Simulation summary

With r2SCAN shifted to the HSE06 gap, we obtain for CoGa2S4 [I-42m] an absorption threshold for vertical transitions at α = 1 μm⁻¹ of 3.26 eV, a calculated absorption onset energy minus bandgap of 0.17 eV, an absorption threshold for vertical transitions at α = 10 μm⁻¹ of 3.38 eV, a direct absorption coefficient at 589 nm of 0.00 per μm and an ideal PCE at 0.5 μm absorber thickness (direct transitions only) of 2.4 %.
Calculations on β-Ga2O3 [C2/m] (ε_biax = -1.5% in the (010) plane) with PET-OMAD-S (machine-learned potential) yield a volume of 10.4 A^3/atom. Measurements on unstrained Ga2O3 (C2/m) find a volume of 10.44 Å³/atom (273 K, diffraction).